First-principles data

Compound  Space group  Case  experimental value  Method  Remark  Result
TlIn2F7  Imm2  -  -  r2SCAN+rVV10  -  enthalpy of formation -2.70 eV atom⁻¹
Hf2Ta2C2AsP  P3m1  -  -  DFT (r2SCAN)  -  enthalpy of formation -1.00 eV atom⁻¹
NiN2O2F4  P2_1/c  -  -  r2SCAN+rVV10  -  density ρ 3.17 g/cm^3; energy relative to competing phases 22 meV/atom; E_coh per atom 3.74 eV atom⁻¹
non-crystalline Si0.74B0.17Ge0.09Ox  -  -  -  r2SCAN+rVV10  a learned potential made the glass  density ρ 2.287 g/cm^3; Young's modulus E 57.127 GPa; cation coordination number (mean) 3.822; average bond distance 1.597 Å; formation energy per atom (E_form) -2.791 eV atom⁻¹
GeSe (germanium selenide)  P6_3/mmc  under an applied pressure of 0.5 GPa  -  rMS-RPBEl  -  density of states N(E) averaged over approximately EF ± 0.2 eV 0.146 states/eV per atom
KGaPH  P3m1  -  -  DFT (r2SCAN)  -  bulk modulus of elasticity 36.3 GPa
I-42d CdSiAs2 (110)/P-3m1 BaMg2P2 (10-11)  -  -  -  r2SCAN+rVV10  -  work of interfacial separation 0.59 J m⁻²; minimum distance across the interface d_min 2.32 Å; interface dipole 1.75 eV
haidingerite (CaHAsO4·H2O)  -  Ca_i defect, defect formation energy minimized over growth conditions  -  r2SCAN+rVV10 with HSE06 band edges  further charges may be stable  defect formation energy at the valence band maximum (q = +2) -4.99 eV; defect formation energy at the valence band maximum (q = 0) 2.05 eV
Sc11Nb3O24  P1  Mg_Sc defect, at (0.02, 0.8, 0.68), Wyckoff 1a  -  DD-RSH-CAM  -  trap level Et − Ev (+2/+1) 1.46 eV; trap depth Ec − Et (+2/+1) 4.36 eV; trap level Et − Ev (+1/0) 1.66 eV; trap depth Ec − Et (+1/0) 4.15 eV; trap level Et − Ev (0/-1) 1.78 eV; trap depth Ec − Et (0/-1) 4.04 eV
K2Sn(NH2)6  R-3  Va_H defect, 18f site, fractional coordinates 0.04, 0.76, 0.3  -  r2SCAN with HSE06 band edges  -  free-to-bound emission linewidth at 300 K (hole capture in charge state -1) 0.59 eV
layered perovskite Rb2MgF4  -  (116)-oriented surface, outermost layer RbF, subsurface half a layer of F and Mg, from the bulk band edges  -  hybrid DFT (HSE06)  -  surface ionisation energy 8.13 eV
Y2CuGaGe2  Pmm2  -  -  DFT (r2SCAN)  -  imaginary part of the interband dielectric function at 0.5 eV 27; imaginary part of the interband dielectric function at 0.75 eV 16; imaginary part of the interband dielectric function at 1 eV 13; imaginary part of the interband dielectric function at 1.25 eV 14; imaginary part of the interband dielectric function at 1.5 eV 21; imaginary part of the interband dielectric function at 2 eV 19
TaV2Mo2  R-3m  -  -  DFT (r2SCAN)  -  shear modulus G 76.0 GPa; elastic modulus 205 GPa; ν 0.35; density ρ 10.4 g/cm^3; bulk modulus of elasticity 224 GPa; universal anisotropy 0.70
Ca6PtO8  Fm-3m  -  -  DFT (r2SCAN)  without LO-TO splitting  highest-frequency Γ mode without LO–TO splitting 527 cm^-1
IrO2  P42/mnm  -  resistivity = 28 μΩ cm (rutile, single crystal, in the basal plane, 300 K, resistivity), resistivity = 49 μΩ cm (rutile, single crystal, along c, 300 K, resistivity)  DFT (r2SCAN)  -  phonon-limited basal-plane resistivity at 300 K 7.356 μΩ cm; e-ph resistivity at 300 K (I ∥ c) 12.21 μΩ cm; λep 0.166; conduction-electron mean free path at 300 K 15.54 nm
Y2Sc2Sn2C  I4/mmm  -  -  DFT (r2SCAN)  -  lightness (L*) 76; CIELAB a* -2; yellowness (b*) 10; C* value in CIELAB color space 10
Cs2SiF6 (cesium hexafluorosilicate)  Fm-3m  electrons  -  HSE06 + spin-orbit coupling  -  maximum S²σ/τ at 300 K 3.0 ×10¹⁰ W/(m K² s); maximum S²σ/τ at 600 K 8.3 ×10¹⁰ W/(m K² s); maximum S²σ/τ at 900 K 15 ×10¹⁰ W/(m K² s)
YFe3Co2  P6/mmm  -  -  r2SCAN + spin-orbit coupling  -  Co orbital magnetic moment (spin quantization axis along c) 0.084 μ_B; μ_orb of Co (spins ∥ a) 0.067 μ_B
Sc2ZrAl6  P6/mmm  -  -  DFT (r2SCAN)  -  unscreened intraband plasma energy 4.31 eV; lowest principal unscreened plasma frequency 2.95 eV; lowest plasmon excitation energy 15.71 eV; opaque-surface solar absorptance α_sol 45 %; daylight transmittance of a 10 nm film 25 %; spectral width of the indefinite-permittivity range 0.00 eV
Sc3PS2  Immm  -  -  DFT (r2SCAN)  -  bare plasma frequency ωpl 5.05 eV; vF,rms 6.45 ×10⁵ m/s; resistivity–mean free path product (ρλ) 13.2 ×10⁻¹⁶ Ω m²; min. plasma freq. 4.27 eV; maximum Drude plasma frequency 5.72 eV; ρλ product along the best axis 10.9 ×10⁻¹⁶ Ω m²
Ca2YPaSb4  P2/m  -  -  r2SCAN+rVV10  -  energy above the hull (EAH) 7 meV/atom; E_coh per atom 4.46 eV atom⁻¹; density ρ 5.97 g/cm^3; ΔHf (incl. SOC) -1.125 eV atom⁻¹
Ca5Si3 contact on Si (111), with interfacial P  -  -  -  DFT (r2SCAN)  -  interface energy -0.14 J m⁻²
C28H22N4  P-1  -  -  r2SCAN+rVV10 shifted to the HSE06 gap  -  refractive index at 589 nm at 50° to the c axis 1.64; refractive index at 589 nm in a direction 22° from the b axis 2.17; refractive index at 589 nm at 49° to the c axis 2.44
CuCdCl4·4H2O  P-1  -  -  r2SCAN+rVV10 and HSE06  -  maximum polar-mode LO frequency ωLO 3674 cm^-1
Na2AgAuSe2  P-6m2  -  -  r2SCAN+SOC  doubtful: the gap is so narrow that the bands may be crossed or inverted  calculated minimum direct band gap 0.119 eV
Au3Zn2In2  C2/m  -  -  DFT (r2SCAN)  -  Au 5d PDOS per atom integrated over occupied states 9.7; occupied Au 5d band center relative to the Fermi level -5.24 eV; Zn 3d PDOS per atom integrated over occupied states 10; occupied Zn 3d band center relative to the Fermi level -7.87 eV; In 5s PDOS per atom integrated over occupied states 1.3; occupied In 5s band center relative to the Fermi level -5.89 eV
Na2BeH4  Pnma  -  -  r2SCAN shifted to the HSE06 gap  -  lowest photon energy with direct absorption coefficient α_dir ≥ 1 μm⁻¹ 6.06 eV; calculated absorption edge offset above Eg 0.50 eV; lowest photon energy with direct absorption coefficient α_dir ≥ 10 μm⁻¹ 6.68 eV; direct optical absorption coefficient α at λ = 589 nm 0.00 per μm; ideal solar cell efficiency for a 0.5 μm thick absorber with direct absorption only 0.0 %
BaLaNiO4  I4mm  -  -  r2SCAN+U  -  ε1 at 633 nm 2.5; imaginary part of the relative permittivity at 633 nm 2.5
MgBO2F  Pbca  gap: G0W0, wavelength: 150, thickness: 500  -  r2SCAN with independent particles and G0W0's gap, where absorption reaches 1 per μm  by direct transitions alone, 0.37 eV above the indirect gap  photon energy at α = 1 × 10⁴ cm⁻¹ 11.15 eV
Au2NiAl  P4mm  -  -  DFT (r2SCAN)  -  bare plasma frequency ωpl 6.53 eV; vF,rms 8.40 ×10⁵ m/s; resistivity–mean free path product (ρλ) 9.88 ×10⁻¹⁶ Ω m²; min. plasma freq. 6.47 eV; maximum Drude plasma frequency 6.56 eV; ρλ product along the best axis 9.56 ×10⁻¹⁶ Ω m²
C2H2Cl2Cu2N3  Pnna  -  -  r2SCAN+rVV10  -  mh* (∥ b) 1.6 mₑ; hole mass parallel to the c-axis 8.1 mₑ; hole effective mass along [100] 10 mₑ
C12H8Cl2N4Pd  P2_1/c  -  -  r2SCAN+rVV10  -  H 1s PDOS per atom integrated over occupied states 0.6; centroid of the occupied H 1s PDOS (E_VBM = 0) -6.53 eV; Cl 3p PDOS per atom integrated over occupied states 5.5; centroid of the occupied Cl 3p PDOS (E_VBM = 0) -2.12 eV